DFT results

PdB [P4/nmm]; r²SCAN; intrinsic resistivity at 300 K 15.2 micro-ohm cm
cubic Pt7Sn [Fm-3m, cubic]; GGA-PBEsol; intrinsic resistivity at 300 K 23.1 micro-ohm cm
tetragonal Li2Pd4As [P4/mmm, tetragonal]; r²SCAN; intrinsic resistivity at 300 K 27.7 micro-ohm cm
hexagonal Ho2NiAs2 [P63/mmc, hexagonal]; r²SCAN; intrinsic resistivity at 300 K 67.0 micro-ohm cm
hexagonal close-packed Ti; GGA-PBEsol; intrinsic resistivity at 300 K 51.2 micro-ohm cm [measured: resistivity = 42 μΩ cm (bulk)]
rhombohedral NbMo2C2 [R-3m, rhombohedral]; r²SCAN; intrinsic resistivity at 300 K 25.5 micro-ohm cm
monoclinic Cu6Sn5 [C2/c, monoclinic]; GGA-PBEsol; intrinsic resistivity at 300 K 11.0 micro-ohm cm [measured: resistivity = 17.5 μΩ cm (polycrystal, 295 K, van der Pauw)]
Nb2V2C3 [R3m]; GGA-PBEsol; intrinsic resistivity at 300 K 62.3 micro-ohm cm
hexagonal Au5Cu [P-62m, hexagonal]; GGA-PBEsol; intrinsic resistivity at 300 K 3.7 micro-ohm cm